Computed values

According to DFT (r2SCAN), Sc5WRu6 (Cmmm) has a states at the Fermi level per eV per atom of its element (Sc 3d) of 0.27, a states at the Fermi level per eV per atom of its element (W 5d) of 0.45 and a states at the Fermi level per eV per atom of its element (Ru 4d) of 0.31. Experiment gives Cu3NbSe4 (P-43m) a = 5.654 Å (powder). According to PBE+D3, sulvanite Cu3NbSe4 (P-43m) has a lattice constant a of 5.576 Å. According to DFT (r2SCAN), La3In4Ge (No. 140) has a field gradient Vzz (In) of 6.18 ×10²¹ V/m², a field gradient's asymmetry (In) of 0.60, a quadrupole coupling size (In) of 115 MHz, a highest NQR line (In) of 18.7 MHz, a field gradient Vzz (Ge) of 1.08 ×10²¹ V/m² and a field gradient's asymmetry (Ge) of 0.00. According to r2SCAN+rVV10, BaGe2 (No. 62) has a magnetic moment of 0.00 μB per atom.